Simulation summary

r²SCAN run on Ni2PdPtSi2 (No. 11), 2 + 2 superlattice finished: average volume per atom = 12.6 Å^3/atom
r²SCANh run on tetragonal spinel LiZnNbO4 (P4322) finished: average volume per atom = 10.9 Å^3/atom [measured: volume = 11.07 Å³/atom (293 K, diffraction)]
r²SCAN+rVV10 run on DyPrRb2Te4 (No. 10) finished: average volume per atom = 38.0 Å^3/atom
r²SCAN run on CaHfO (No. 156), no spin finished: average volume per atom = 16.8 Å^3/atom
HSE run on orthorhombic GaNdO3 finished: average volume per atom = 11.6 Å^3/atom [measured: volume = 11.44 Å³/atom (diffraction)]
PET-OMat-S (machine-learned potential) run on Hg2Y (No. 191) finished: average volume per atom = 24.6 Å^3/atom [measured: volume = 23.23 Å³/atom (diffraction)]
r²SCAN run on Ca2Ni4RuGe3 (P-4m2) finished: average volume per atom = 16.0 Å^3/atom
r²SCAN run on CrSe4Ta2 (No. 12) finished: average volume per atom = 19.8 Å^3/atom
r²SCAN run on TlHg4Se5 (R3m) finished: average volume per atom = 30.8 Å^3/atom
r²SCAN run on CaMgOY2 (No. 123) finished: average volume per atom = 23.2 Å^3/atom
r²SCAN run on marcasite LiO2 (Pnnm) finished: average volume per atom = 8.9 Å^3/atom [measured: volume = 9.61 Å³/atom (diffraction)]
r²SCAN+U+rVV10 run on C12H18Fe3N4O18 (No. 2) finished: average volume per atom = 9.1 Å^3/atom